Simulation summary

* HfGeO4 (hafnium germanate) (I-4m2): HSE06+BSE binding energy of the first direct exciton 0.542 eV, BSE refractive index at 589 nm 2.064
* CaGa2As2 (P6_3/mmc), at 600 kelvin: DFT-r2SCAN heat-carrier mean free path (median) 16 nm, median group velocity of heat-carrying phonons 2.4 km s⁻¹, median relaxation time of heat-carrying phonons 6.6 ps
* BaPdS2(010) (Cmcm) covered by GeS(100) (Pnma): r2SCAN+rVV10 work of interfacial separation 0.53 J/m^2, smallest cross-interface atomic separation 3.18 Å, potential step due to the interface dipole 0.78 eV
* Dy3BeCrS7 (P6_3): DFT-r2SCAN phonon contribution to the Helmholtz free energy (T = 50 K) 42 meV atom⁻¹, phonon contribution to the Helmholtz free energy (T = 100 K) 39 meV atom⁻¹, phonon contribution to the Helmholtz free energy (T = 200 K) 25 meV atom⁻¹, phonon contribution to the Helmholtz free energy (T = 298 K) 0.0 meV atom⁻¹, phonon contribution to the Helmholtz free energy (T = 600 K) -116 meV atom⁻¹, phonon contribution to the Helmholtz free energy (T = 1000 K) -328 meV atom⁻¹
* CdS (R3m): DFT-PBEsol computed band-gap energy 1.07 eV; vs observed: CdS (wurtzite, P63mc): band gap 2.41 eV (direct)
* VW3Se8 (Pmm2), (010) in-plane biaxial strain of -0.5%: r2SCAN+D3(BJ) DOS within ~0.4 eV of E_F 0.280 states/eV per atom, elastic strain energy 0.729 meV atom⁻¹, ⟨σ_∥⟩ (tension positive) -1.164 GPa
* CaCd3Br8 (R-3m): r2SCAN+rVV10 shifted to the HSE06 gap direct optical absorption onset E_onset at 1 μm⁻¹ 4.25 eV, computed absorption edge offset above E_g 0.16 eV, direct optical absorption onset E_onset at 10 μm⁻¹ 5.08 eV, direct absorption coefficient at 589 nm 0.00 per μm, ideal solar cell efficiency for a 0.5 μm thick absorber with direct absorption only 0.0 %
* C16H18Cl2N4 (P-1): r2SCAN+rVV10 average volume per atom 9.5 Å³ per atom; vs observed: volume 9.95 Å³/atom (110 K, diffraction)
* As in place of Ge or Si at the interface of Si0.5Ge0.5 on Si(111), 1.95×10¹⁴ per cm²: DFT-r2SCAN (remark: the alloy is an ordered stand-in) energy of the substitutional solute deep inside the Si region, relative to the primary interface site -0.01 eV, energy for Si-site substitution in the sixth atomic plane of Si with respect to the main interfacial site 0.00 eV, energy for Si-site substitution in the third atomic layer of Si with respect to the main interfacial site 0.00 eV, site energy when replacing a host atom in the second silicon atomic layer, with the main interface site taken as zero 0.02 eV, site energy w.r.t. the main interface site (substitutional, 1st Si atomic layer) 0.04 eV, energy for Si-site substitution in the Si0.5Ge0.5 interior with respect to the main interfacial site 0.15 eV
* LaAuSb2 (P4/nmm), (201) surface: r2SCAN+rVV10 electron work function 4.07 eV
* Ca6GaN5 (P6_3/mcm), native Ga interstitial, in the growth regime where the defect forms most readily: r2SCAN with HSE06 band edges (remark: further charges may be stable) formation energy at the VBM for charge state +3 -1.01 eV, formation energy at the VBM for charge state +1 0.46 eV
* Ba3CrTa2O9 (C2/m): r2SCAN+U elastic tensor component C46 6.7 GPa
* Y2Ru3Ga (R-3m), (0001)-oriented surface: RPBE (remark: on (0001), next to Ru and Y) activation barrier E_a for N2(ads) dissociation calculated with the RPBE functional 0.59 eV, E_ads(dissociated N2, adjacent fragments, RPBE) -1.40 eV
* BaMoO3 (P4/mmm): r2SCAN+U shear modulus of elasticity 97.8 GPa, elastic modulus (E) 248 GPa, Poisson's coefficient ν 0.27, calculated density 6.89 g/cc, bulk modulus (K) 175 GPa, universal anisotropy index A^U 0.17; vs observed: BaMoO3 (cubic perovskite, Pm-3m): shear modulus 94 GPa; BaMoO3 (perovskite type, Pm-3m): density 7.079 g/cm³ (X-ray cell volume)
* MnAl2Se2S2 (C2): DFT-r2SCAN computed band-gap energy 2.71 eV
* Li2O2 (P-6m2): DFT-r2SCAN (remark: without LO-TO splitting) top zone-centre optical mode 828 1/cm; vs observed: Li2O2 (P63/mmc): highest zone-centre phonon 790 cm⁻¹ (powder, Raman)